Be₂NiCo in P4/mmm, no. 123 by DFT-PBE -> formation energy from the elements -0.41 eV atom⁻¹
Ti₂Cs₂O₅ in C2/m, no. 12, temperature: 300 by self-consistent phonons (a learned potential corrected by r²SCAN, on DFT's structure as the potential relaxed it when warm) -> static ω_min in the supercell (SCPH, r2SCAN-corrected ML potential, T = 300 K) 31 cm^-1, lowest cell-doubling ω_static (SCPH, 300 K, r2SCAN-corrected MLP) 36 cm^-1, static SCPH frequency of the lowest zone-center optical mode at room temperature using an r2SCAN-corrected MLIP 47 cm^-1, σ^A (300 K, SCPH, r²SCAN-corrected ML potential) 0.21, V(300 K) from SCPH with an ML potential corrected to r²SCAN 18.22 Å3/atom, vibrational free energy at room temperature from SCPH with an r2SCAN-corrected potential 17.4 meV/atom
NiPd₂PtGe₄ in Pm, no. 6, -3% biaxial strain parallel to (001) by AM05 -> mean atomic volume 15.0 Å3/atom
ordered GaAs₀.₇₅P₀.₂₅ in P4̄3m, no. 215 by DFT-PBEsol -> G_VRH 45.53 GPa, Hill-averaged Young's modulus 113.1 GPa, maximum phonon frequency at Γ (simulation cell) 336.5 cm^-1, GaAs–GaP mixing energy (F4̄3m endmembers as reference) 6.051 meV/atom, Hill-averaged Poisson ratio 0.242, Vickers hardness (empirical model) 6.876 GPa
RuCu₂Na₂O₆ in C2/m, no. 12 by DFT-r2SCAN -> maximum local moment m_max 1.43 μ_B, saturation magnetisation μ_0M_s 0.00 T, magnitude of the spin polarisation P at the Fermi energy 0.0 %
AlIrSc in Pnma, no. 62 by DFT-r2SCAN -> compression modulus 146 GPa
RbBaScH6 in P-6 by r²SCAN+rVV10 -> formation energy from the elements -0.51 eV atom⁻¹
2H-WTe₂, isolated sheet, 2-layer slab by r²SCAN+rVV10 -> cleavage energy 0.38 J/m2
Hf2Ni in I4/mcm by DFT-r2SCAN -> mean atomic volume 17.7 Å3/atom; vs experiment: volume 17.95 Å³/atom (diffraction)
PdPtBe2 in P21 by DFT-r2SCAN -> formation energy from the elements -0.57 eV atom⁻¹
LiSr3TaO6 in R-3c by DFT-r2SCAN -> ρ 5.85 g cm⁻³, energy relative to the most stable decomposition products -19 meV/atom, E_coh 5.99 eV atom⁻¹
Fe₄O₅F in P1, no. 1 by r²SCAN+U -> ρ 5.08 g cm⁻³, energy relative to the most stable decomposition products 42 meV/atom
ordered Na₀.₇₅Li₀.₂₅I in Pm3̄m, no. 221 by DFT-PBEsol -> G_VRH 10.01 GPa, Hill-averaged Young's modulus 25.36 GPa, maximum phonon frequency at Γ (simulation cell) 140.4 cm^-1, Hill-averaged Poisson ratio 0.267, isotropic aggregate VP 2.852 km s⁻¹, aggregate shear-wave velocity VS 1.608 km s⁻¹
YAlN2 in P3m1 by DFT (LDA) -> hole effective mass (harmonic mean over directions) 1.719 m₀
Na2Dy3O(BO3)3 in Cm by DFT-r2SCAN -> formation energy from the elements -3.11 eV atom⁻¹
Heusler AlPd₂Zr in Fm3̄m, no. 225 by DFT-PBEsol -> lowest zone-center optical phonon frequency (negative if imaginary) 69.95 cm^-1
GaP, neutral O interstitial, Ga-rich case, periodic cell with 32 atoms by PBEsol+D3 (remark: doubtful: it includes the strain energy of another functional's geometry) -> E_f -1.06 eV
SnTl₂Te₂ in Cm, no. 8, non-spin-polarized by r²SCAN+rVV10 -> mean atomic volume 33.1 Å3/atom
Pd₂InSb in P6̄m2, no. 187 by DFT-PBEsol -> lowest zone-center optical phonon frequency (negative if imaginary) 112.7 cm^-1, basal-plane resistivity due to electron-phonon scattering at room temperature 11.59 micro-ohm cm, c-axis electron-phonon resistivity at room temperature 29.46 micro-ohm cm, EPC constant λ 0.486, electron mean free path λ (300 K) 7.608 nm
ordered Zr₀.₅Ti₀.₅O₂ in P4̄m2, no. 115, P = 10 GPa by DFT-PBEsol (remark: doubtful) -> hole effective mass (harmonic mean over directions) 1.359 m₀
HgIBr in Cmc2₁, no. 36 by DFT-HSE06 -> computed direct gap Eg^dir 2.98 eV; vs experiment: HgIBr (alloy, Cmc21): band gap 2.7 eV (approximate absorption edge from UV-vis diffuse reflectance)
anatase-type SnO₂ by WC -> computed minimum direct band gap 1.864 eV; vs experiment: SnO2 (P42/mnm): band gap 3.6 eV (n-type)
Ge₂SbAsTe₅ in P3m1, no. 156, +1.5% biaxial strain parallel to (0001) by rev-vdW-DF2 -> strain energy 3.199 meV/atom, direction-averaged in-plane stress σip (positive for tension) 1.169 GPa
Rb4OBr2 in I4/mmm, temperature: 300, carriers: electrons, doping: 19 by DFT-r2SCAN -> electron mobility μe at room temperature along the second-highest-mobility axis (AMSET) 10 cm²/(V s), POP share of the total electron scattering rate at room temperature (pure crystal) 100 %, polar optical phonon scattering rate of electrons in the pure crystal at room temperature 436.6 per ps, μn from AMSET at room temperature and 10¹⁹ electrons/cm³ 38 cm²/(V s), electron conductivity σn at room temperature (10¹⁹ electrons/cm³, AMSET) 61 S/cm, peak n-type ZT at room temperature with an assumed lattice thermal conductivity 0.07